DFT results

| Crystal | Symmetry | Case | lab value | Functional | Result |
|---|---|---|---|---|---|
| RuBiSe | P21/c | - | - | DFT (PBEsol) | minimum optical phonon frequency ω_min at the Γ point (imaginary modes negative) 69.53 cm^-1; coefficient of linear expansion at 300 K averaged over the three principal axes 7.582 10⁻⁶/K; Grüneisen coefficient at a temperature of 300 K 1.487; C_p(300 K) 71.16 J/(mol K); third-law entropy at 298.15 K 99.84 J/(mol K) |
| Cs₃Y₂PaSe₆ | #12 | - | - | r2SCAN+rVV10 | E_hull 16 meV atom⁻¹; cohesive energy 4.71 eV atom⁻¹; total DOS at the Fermi energy 0.49 per eV per atom; band value of the electronic specific heat coefficient 13.9 mJ/(mol K²); theoretical density 5.51 g/cm^3; heat of formation with spin-orbit effects included -1.866 eV atom⁻¹ |
| Mg₂Al₃ | #166 | - | Mg2Al3 (β, Fd-3m): density = 2.25 g/cm³ (approximate value); Mg2Al3 (β', R3m): Sommerfeld coefficient = 6.6 mJ/(mol K²) (heat capacity) | r2SCAN meta-GGA | E_hull 68 meV atom⁻¹; cohesive energy 2.78 eV atom⁻¹; total DOS at the Fermi energy 0.35 per eV per atom; band value of the electronic specific heat coefficient 4.10 mJ/(mol K²); theoretical density 2.34 g/cm^3 |
| PaMnFeP₂ | #119 | - | - | r2SCAN meta-GGA | E_hull 81 meV atom⁻¹; cohesive energy 5.03 eV atom⁻¹; total DOS at the Fermi energy 0.40 per eV per atom; band value of the electronic specific heat coefficient 4.75 mJ/(mol K²); theoretical density 9.59 g/cm^3; heat of formation with spin-orbit effects included -0.836 eV atom⁻¹ |
| SrPdAs | #109 | - | - | PBEsol+DMFT | Sommerfeld coefficient γ 2.718 mJ/(mol K²) |
| Co₂Zn₂Ga(100) | #127 | 5.9 Å film | - | PBEsol+DMFT | Sommerfeld coefficient γ 33.495 mJ/(mol K²) |
| IrTe2 | P-3m1 | spin-orbit: if heavy | IrTe2 (C2/m): Sommerfeld coefficient = 1.8 mJ/(mol K²) (at low temperatures, from the heat capacity, on a polycrystal) | Eliashberg theory (on r2SCAN's linear response, with PBEsol's spin-orbit correction) | T_c from the isotropic Eliashberg equations using r2SCAN with any SOC correction applied 4.4 K; anisotropic Eliashberg T_c (r2SCAN, with any spin-orbit correction) 4.5 K; EPC constant λ (r2SCAN, SOC-corrected where applicable) 0.83; logarithmic average phonon frequency ω_log in r2SCAN, including any spin-orbit correction 10.0 meV; Sommerfeld coefficient γ (r2SCAN, SOC-corrected where applicable) 8.25 mJ/(mol K²); r2SCAN London penetration depth λ_L in the clean limit, including any SOC correction 63 nm |
| Ti₄Fe₅Ga | #123 | - | - | PBEsol+DMFT | Sommerfeld coefficient γ 9.59 mJ/(mol K²) |
| Mg₂CdSe₃ | #9 | - | - | r2SCAN+rVV10 | C_V,m at 50 K 50.4 J/(mol K); C_V,m at 100 K 93.0 J/(mol K); C_V,m at 200 K 129.0 J/(mol K); C_V,m at 298 K 139.2 J/(mol K); C_V,m at 600 K 147.0 J/(mol K); C_V,m at 1000 K 148.8 J/(mol K) |
| V2NiAu | P4/mmm | - | - | r2SCAN meta-GGA | E_hull 75 meV atom⁻¹; cohesive energy 4.46 eV atom⁻¹; total DOS at the Fermi energy 0.95 per eV per atom; band value of the electronic specific heat coefficient 8.96 mJ/(mol K²); theoretical density 10.88 g/cm^3; heat of formation with spin-orbit effects included -0.138 eV atom⁻¹ |
| CsBiO2 | C2/c | - | - | r2SCAN meta-GGA | C_V,m at 50 K 38.8 J/(mol K); C_V,m at 100 K 58.0 J/(mol K); C_V,m at 200 K 78.4 J/(mol K); C_V,m at 298 K 88.0 J/(mol K); C_V,m at 600 K 96.4 J/(mol K); C_V,m at 1000 K 98.4 J/(mol K) |
| AuSn₅Se₄ | #139 | - | - | r2SCAN+rVV10 | E_hull 57 meV atom⁻¹; cohesive energy 3.55 eV atom⁻¹; total DOS at the Fermi energy 0.21 per eV per atom; band value of the electronic specific heat coefficient 5.0 mJ/(mol K²); theoretical density 7.17 g/cm^3; heat of formation with spin-orbit effects included -0.345 eV atom⁻¹ |